Simulation summary

r²SCAN predicts that Sr2MoO5 [P1, #1] has an atomic volume of 16 A^3/atom.
GGA-PBEsol predicts that Sc3Zr4Tc16Al [P3m1, #156] has an atomic volume of 16 A^3/atom.
GGA-PBEsol predicts that Li2TlAsO4 [I-42m, #121] has an atomic volume of 13 A^3/atom.
r²SCAN+rVV10 gives Tl9AmSe6 [I4/m, #87] an atomic volume of 29 A^3/atom.
r²SCAN predicts that cubic spinel Zn2GeO4 has an atomic volume of 10 A^3/atom. Measurements on Zn2GeO4 (R-3) find a volume of 13.41 Å³/atom (diffraction).
r²SCAN predicts that Mn2FeGeN [P4/mmm, #123] has an atomic volume of 12 A^3/atom.
BEEF-vdW predicts that ZrNi4Cd [F-43m, #216] has an atomic volume of 14 A^3/atom.
r²SCAN gives TiNi9Sb2 [P4/mmm] an atomic volume of 12 A^3/atom.